How well do first-principles methods describe hexagonal close-packed Y?

### Electron-phonon coupling
| source | value | notes |
|---|---|---|
| DFT-PBEsol | 0.669 | calculated |
| DFT-r2SCAN | 0.713 | calculated |
| lab | 0.3 | α |

### C44
| source | value | notes |
|---|---|---|
| DFT-r2SCAN | 23.46 GPa | calculated |
| BLYP | 23.1 GPa | calculated |
| revPBE+D3 | 26.6 GPa | calculated |
| revPBE | 24.5 GPa | calculated |
| PBE0 | 32.2 GPa | calculated |
| B3LYP | 24.1 GPa | calculated |
| vdW-DF-cx | 26.5 GPa | calculated |
| PET-OMat-S (machine-learned potential) | 18.02 GPa | calculated |
| DFT-PBE | 24.62 GPa | calculated |
| DFT-PBEsol | 25.99 GPa | calculated |
| LAK | 27.6 GPa | calculated |
| r2SCANh | 29.7 GPa | calculated |
| DFT (LDA) | 25 GPa | calculated |
| MEAM (force field) | 21.73 GPa | calculated |
| lab | 24.31 GPa | - |
| lab | 24.3 GPa | hcp, 300 K |
| lab | 25.13 GPa | α, hcp, single crystal, 300 K, adiabatic |

### Debye temperature
| source | value | notes |
|---|---|---|
| DFT (LDA) | 242 K | calculated |
| DFT-PBE | 246.7 K | calculated |
| r2SCAN+rVV10 | 261 K | calculated |
| PBE0 | 281 K | calculated |
| DFT-PBEsol | 249.6 K | calculated |
| DFT-HSE06 | 272 K | calculated |
| optB86b-vdW | 231 K | calculated |
| r2SCAN0 | 287 K | calculated |
| B3LYP | 250 K | calculated |
| PET-OMat-S (machine-learned potential) | 209.7 K | calculated |
| BEEF-vdW | 240 K | calculated |
| MEAM (force field) | 235.2 K | calculated |
| DFT-r2SCAN | 244.6 K | calculated |
| vdW-DF-cx | 232 K | calculated |
| lab | 248 K | calorimetric, low-temperature limit |
| lab | 244.4 K | α, 0 K, calorimetric |
| lab | 214 K | hexagonal |

### Shear modulus
| source | value | notes |
|---|---|---|
| SCAN | 27.4 GPa | calculated |
| DFT-PBEsol | 26.77 GPa | calculated |
| revTPSS | 28 GPa | calculated |
| HSE06+D3 | 32.1 GPa | calculated |
| DFT-r2SCAN | 28 GPa | calculated |
| PET-OMat-S (machine-learned potential) | 18.45 GPa | calculated |
| PET-MAD-S 1.6 (machine-learned potential) | 22.66 GPa | calculated |
| DFT-HSE06 | 31.1 GPa | calculated |
| r2SCAN0 | 34.7 GPa | calculated |
| DFT (LDA) | 25.4 GPa | calculated |
| PBE0 | 33.3 GPa | calculated |
| DFT-PBE | 25.67 GPa | calculated |
| RPBE | 25.4 GPa | calculated |
| B3LYP | 26.1 GPa | calculated |
| lab | 25.6 GPa | CRC handbook value |
| lab | 25.8 GPa | hcp |

### Bulk modulus
| source | value | notes |
|---|---|---|
| RPBE | 38.7 GPa | calculated |
| DFT-r2SCAN | 41 GPa | calculated |
| PBE0 | 43.8 GPa | calculated |
| PET-MAD-S 1.6 (machine-learned potential) | 37.87 GPa | calculated |
| DFT-PBEsol | 42.46 GPa | calculated |
| MACE-MPA-0 (machine-learned potential) | 43.07 GPa | calculated |
| HSE06+D3 | 43.5 GPa | calculated |
| DFT-HSE06 | 42.5 GPa | calculated |
| DFT (LDA) | 43.9 GPa | calculated |
| rVV10 | 43 GPa | calculated |
| DFT-PBE | 41.2 GPa | calculated |
| PET-OMat, Reuss's bound at 300 K, on a structure that the potential relaxed and DFT didn't | 34.3 GPa | calculated |
| r2SCANh | 43 GPa | calculated |
| rev-vdW-DF2 | 42.4 GPa | calculated |
| lab | 41.4 GPa | hexagonal, single crystal, 300 K, Reuss value from single-crystal elastic constants |

### C33
| source | value | notes |
|---|---|---|
| PET-MAD-S 1.6 (machine-learned potential) | 60.45 GPa | calculated |
| DFT-HSE06 | 91 GPa | calculated |
| PBE0 | 102 GPa | calculated |
| BLYP | 75.8 GPa | calculated |
| PET-OMAD-S (machine-learned potential) | 64.74 GPa | calculated |
| DFT-PBEsol | 83.74 GPa | calculated |
| MS2 | 82.4 GPa | calculated |
| DFT-PBE | 80.14 GPa | calculated |
| HSE06+D3 | 80.5 GPa | calculated |
| vdW-DF3-opt2 | 86.3 GPa | calculated |
| DFT (LDA) | 88.9 GPa | calculated |
| PET-OMat-S (machine-learned potential) | 63.25 GPa | calculated |
| DFT-r2SCAN | 75.78 GPa | calculated |
| rev-vdW-DF2 | 85.9 GPa | calculated |
| lab | 76.9 GPa | hcp, single crystal, 300 K |
| lab | 77 GPa | - |
| lab | 79.8 GPa | hexagonal, single crystal, 75 K |

### Young's modulus
| source | value | notes |
|---|---|---|
| PBE0 | 79.7 GPa | calculated |
| DFT-HSE06 | 75 GPa | calculated |
| r2SCAN0 | 82.8 GPa | calculated |
| DFT-PBEsol | 66.33 GPa | calculated |
| B3LYP | 64.2 GPa | calculated |
| rVV10 | 67.8 GPa | calculated |
| LAK | 71.6 GPa | calculated |
| DFT-r2SCAN | 69 GPa | calculated |
| MACE-MPA-0 (machine-learned potential) | 60.03 GPa | calculated |
| DFT-PBE | 63.94 GPa | calculated |
| PBE+D3 | 67 GPa | calculated |
| revPBE+D3 | 67.7 GPa | calculated |
| DFT (LDA) | 64 GPa | calculated |
| HSE06+D3 | 77.3 GPa | calculated |
| lab | 63.6 GPa | hcp |
| lab | 63.5 GPa | hcp, 298 K |
| lab | 66 GPa | - |
| lab | 66.29 GPa | - |

### C12
| source | value | notes |
|---|---|---|
| MEAM (force field) | 30.08 GPa | calculated |
| B3LYP | 28.6 GPa | calculated |
| DFT (LDA) | 23.4 GPa | calculated |
| DFT-HSE06 | 29.5 GPa | calculated |
| PET-OMAD-S (machine-learned potential) | 19.66 GPa | calculated |
| PET-OMat-S (machine-learned potential) | 20.98 GPa | calculated |
| rVV10 | 24.1 GPa | calculated |
| DFT-PBE | 25 GPa | calculated |
| DFT-r2SCAN | 28.59 GPa | calculated |
| BLYP | 23.3 GPa | calculated |
| LAK | 30.6 GPa | calculated |
| DFT-PBEsol | 23.93 GPa | calculated |
| r2SCANh | 28.8 GPa | calculated |
| PBE0 | 30.6 GPa | calculated |
| lab | 28.5 GPa | single crystal, 300 K |
| lab | 29.2 GPa | α, single crystal |
| lab | 29.3 GPa | hexagonal, single crystal, 75 K |
| lab | 29 GPa | - |

### Transverse speed of sound
| source | value | notes |
|---|---|---|
| DFT-PBE | 2.397 km/s | calculated |
| vdW-DF-cx | 2.22 km/s | calculated |
| BLYP | 2.34 km/s | calculated |
| DFT-PBEsol | 2.381 km/s | calculated |
| PET-OMat-S (machine-learned potential) | 2.026 km/s | calculated |
| r2SCAN+D4 | 2.55 km/s | calculated |
| RPBE | 2.42 km/s | calculated |
| vdW-DF3-opt2 | 2.21 km/s | calculated |
| DFT-r2SCAN | 2.388 km/s | calculated |
| DFT (LDA) | 2.27 km/s | calculated |
| r2SCAN+rVV10 | 2.55 km/s | calculated |
| r2SCAN+D3 | 2.55 km/s | calculated |
| revTPSS | 2.47 km/s | calculated |
| MS2 | 2.61 km/s | calculated |
| lab | 2.52 km/s | - |
| lab | 2420 m/s, or 2.42 km/s | α |

### Lattice constant a
| source | value | notes |
|---|---|---|
| RPBE | 3.701 Å | calculated |
| BEEF-vdW | 3.655 Å | calculated |
| DFT-PBE | 3.653 Å | calculated |
| DFT-r2SCAN | 3.685 Å | calculated |
| DFT-HSE06 | 3.65 Å | calculated |
| r2SCAN+D4 | 3.631 Å | calculated |
| r2SCANh | 3.646 Å | calculated |
| PBE0 | 3.652 Å | calculated |
| DFT (LDA) | 3.541 Å | calculated |
| vdW-DF3-opt2 | 3.612 Å | calculated |
| PBE+D3 | 3.606 Å | calculated |
| LAK | 3.689 Å | calculated |
| DFT-PBEsol | 3.597 Å | calculated |
| vdW-DF-cx | 3.61 Å | calculated |
| lab | 3.66 Å | hcp, 298 K |
| lab | 3.648 Å | literature value to which the La-Y film series was scaled |